Calculated properties

trigonal Cs<sub>2</sub>TeO<sub>3</sub> in P321
functional: r²SCAN+rVV10
mean Bader effective charge Q<sub>B</sub> of Cs: 0.86 e
mean Bader effective charge Q<sub>B</sub> of Te: 2.11 e
mean Bader effective charge Q<sub>B</sub> of O: -1.28 e

orthorhombic BaHgSe<sub>2</sub> in Pmc2<sub>1</sub>
functional: HSE06
calculated band gap: 1.6 eV
measured: band gap = 1.56 eV (optical diffuse reflectance spectroscopy)

monoclinic Y<sub>2</sub>IrGa<sub>3</sub> in Cm
functional: r2SCAN
stiffness coefficient c<sub>46</sub>: 13.5 GPa

tetragonal La<sub>2</sub>RuAgN in P4/mmm
functional: r2SCAN
modulus of rigidity: 41.8 GPa
Young's modulus: 110 GPa
negative ratio of transverse to axial strain: 0.32
mass density: 7.72 g/cm³
inverse volume compressibility: 96.8 GPa
universal anisotropy index A^U: 1.7

orthorhombic Mg<sub>5</sub>Pd<sub>6</sub>As in Cmmm
functional: r2SCAN
V/N: 16 Å³ per atom

rhombohedral CrIr<sub>2</sub>Pd in R-3m
functional: r²SCAN + SOC
orbital magnetic moment of chromium with spins along [0.50 1 0.01]: 0.084 Bohr magnetons
m<sub>orb</sub>(Cr) for M ∥ a: 0.089 Bohr magnetons
m<sub>orb</sub>(Ir) for M ∥ a: 0.029 Bohr magnetons

EuIrSi3 in I4mm
functional: r2SCAN
mean linear expansion coefficient α at 1000 K: 10.9 ×10⁻⁶ K⁻¹
mean linear expansion coefficient α at 1300 K: 11.0 ×10⁻⁶ K⁻¹

α-Rb<sub>2</sub>Al<sub>2</sub>O(BO<sub>3</sub>)<sub>2</sub>
functional: r2SCAN
stiffness coefficient c<sub>44</sub>: 27.5 GPa
stiffness coefficient c<sub>55</sub>: 15.7 GPa
stiffness coefficient c<sub>66</sub>: 19.3 GPa
stiffness coefficient c<sub>15</sub>: 13.5 GPa
stiffness coefficient c<sub>25</sub>: -2.1 GPa
stiffness coefficient c<sub>35</sub>: 8.8 GPa

monoclinic Al<sub>4</sub>S<sub>4</sub>TeSe in Cm
functional: HSE06+D3(BJ)
lowest optical-branch frequency at the BZ center (negative for an imaginary mode): 55.52 cm⁻¹

rhombohedral Y<sub>2</sub>CS in R3m
functional: HSE06
calculated lowest direct bandgap: 1.073 eV

La2W2Si2C in C2/m, (001) surface, ending in LaSi over W
functional: r2SCAN
perpendicular relaxation of the outermost lanthanum atoms away from the slab's central plane: 0.03 Å
perpendicular relaxation of the outermost silicon atoms away from the slab's central plane: -0.06 Å

ScAgF4 in P4/mmm
functional: MS-PBEl
CBM effective mass: 0.64 m0

rhombohedral Mn<sub>2</sub>NiCuSb<sub>2</sub> in R3m
functional: r2SCAN
absolute value of the nuclear quadrupole coupling constant of copper: 0.237 MHz
Cu NQR frequency ν<sub>NQR</sub> (highest line): 0.118 MHz

orthorhombic CaRhZn<sub>4</sub> in Pmma
functional: r2SCAN
reflectance trough wavelength: 440 nm
reflectance at the local minimum of the reflection spectrum: 48 %

orthorhombic Ba<sub>2</sub>SmInSe<sub>5</sub> in Cmc2<sub>1</sub>
functional: r²SCAN and r²SCAN+rVV10
largest ω<sub>LO</sub> among the polar modes: 248 cm⁻¹

triclinic C<sub>12</sub>H<sub>21</sub>N<sub>2</sub>NaS in P-1, conduction electrons
functional: HSE06 + SOC
remark: The electrons are so heavy that they may hop rather than move in bands, which the calculation assumes
maximum S²σ/τ at room temperature: 1.9 ×10¹⁰ W/(m K² s)
maximum S²σ/τ at 600 K: 1.7 ×10¹⁰ W/(m K² s)
maximum S²σ/τ at 900 K: 1.9 ×10¹⁰ W/(m K² s)

monoclinic C<sub>17</sub>H<sub>17</sub>N<sub>3</sub>O in P2<sub>1</sub>
functional: r²SCAN+rVV10
oxygen electric field gradient (V<sub>zz</sub>): -18.2 ×10²¹ V/m²
quadrupole asymmetry parameter for oxygen: 0.94
absolute value of the nuclear quadrupole coupling constant of oxygen: 11.3 MHz
O NQR frequency ν<sub>NQR</sub> (highest line): 3.01 MHz

monoclinic MgZn<sub>2</sub>(AsO<sub>4</sub>)<sub>2</sub> in P2<sub>1</sub>/c, vanadium substituting for Mg
functional: HSE06
(+1/+2) charge transition level above the VBM: 1.26 eV
(+1/+2) charge transition level below the CBM: 3.63 eV
(0/+1) charge transition level above the VBM: 3.57 eV
(0/+1) charge transition level below the CBM: 1.32 eV

amorphous 18.5Y<sub>2</sub>O<sub>3</sub>–35.8ZrO<sub>2</sub>–31.8HfO<sub>2</sub>–13.9Al<sub>2</sub>O<sub>3</sub> (mol%)
functional: r²SCAN+rVV10
remark: a learned potential made the glass
ρ: 6.029 g/cm³
Young's modulus: 129.300 GPa
average cation coordination number: 6.077
average bond length: 2.131 Å
ΔE<sub>form</sub>: -3.663 eV atom⁻¹

orthorhombic ScPTe in Pmm2
functional: r²SCAN+rVV10
orbital-resolved DOS at E<sub>F</sub> for Sc 3d (eV⁻¹ per Sc atom): 0.26
orbital-resolved DOS at E<sub>F</sub> for P 3p (eV⁻¹ per P atom): 0.073
orbital-resolved DOS at E<sub>F</sub> for Te 5s (eV⁻¹ per Te atom): 0.002
orbital-resolved DOS at E<sub>F</sub> for Te 5p (eV⁻¹ per Te atom): 0.40

NiO2 in Fm-3m
functional: r²SCAN+rVV10
mass density: 6.006 g/cm³
mean NN distance: 2.012 Å
a: 4.646 Å
closest interatomic contact involving nickel: 2.012 Å

tetragonal CoAlGe in P4/nmm
functional: PBEsol
density of states within about 0.4 eV of the Fermi energy: 0.474 states/eV per atom
spin polarisation near the Fermi level: 11.86 %
largest on-site spin moment: 0.417 Bohr magnetons

Mn2CoAl in F-43m
functional: r2SCAN
mass density: 6.54 g/cm³
decomposition energy ΔE<sub>d</sub> (compound minus competing phases): 29 meV/atom
cohesion energy: 3.98 eV atom⁻¹
Fermi-level density of states: 0.22 per eV per atom

tetragonal Sr<sub>2</sub>CrTaO<sub>6</sub> in I4/m
functional: r²SCAN+U
3d orbital population per Cr atom (occupied states): 4.1
occupied Cr 3d band center relative to the valence band maximum: -2.43 eV
5d orbital population per Ta atom (occupied states): 2.4
occupied Ta 5d band center relative to the valence band maximum: -4.69 eV
2p orbital population per O atom (occupied states): 5.1
occupied O 2p band center relative to the valence band maximum: -3.22 eV